DFT results

* Cs2PdC2 in P-3m1: GGA-PBEsol bulk modulus 33 GPa
* galena (lead(II) sulfide), orthorhombic Pmmn starting cell: GGA-PBEsol bulk modulus 60 GPa; vs lab value: bulk modulus 62 GPa (cubic, polycrystal, 293 K)
* trigonal TiTaCN in P3m1: PET-OMat-S (machine-learned potential) bulk modulus 265 GPa
* tetragonal Pd$_{5}$InSe in P4/mmm: r²SCAN bulk modulus 145 GPa
* hexagonal La2O3 in P-3m1: GGA-PBEsol bulk modulus 124 GPa; vs lab value: bulk modulus 113 GPa (powder, high-pressure equation of state)
* fcc rhodium metal, pressure: 5 GPa: GGA-PBEsol bulk modulus 323 GPa; vs lab value: Rh (fcc, Fm-3m) at ambient pressure: bulk modulus 276 GPa
* tetragonal TaTiW$_{2}$ in P4/mmm: GGA-PBEsol bulk modulus 233 GPa
* TiHfCN in P4/mmm: r²SCAN bulk modulus 269 GPa
* fergusonite YNbO4 in C2/c: PET-OMAD-S (machine-learned potential) bulk modulus 150 GPa
* 3C-silicon carbide: GGA-PBEsol bulk modulus 221 GPa; vs lab value: bulk modulus 225 GPa (zinc blende (3C, beta), quoted earlier experiment)
* CsLuS2 in P63/mmc: r²SCAN bulk modulus 47 GPa
* tetragonal Nb$_{2}$MoAu$_{2}$ in I4/mmm: r²SCAN bulk modulus 205 GPa
* Pt2CuAl in P3m1: r²SCAN bulk modulus 197 GPa
* trigonal TaVMoP$_{3}$ in P3m1: GGA-PBEsol bulk modulus 212 GPa
* hexagonal TiMoBe$_{4}$C$_{4}$ in P6$_{3}$/mmc: r²SCAN bulk modulus 255 GPa
* hexagonal Ti$_{2}$ReB$_{6}$ in P-6m2: GGA-PBE bulk modulus 257 GPa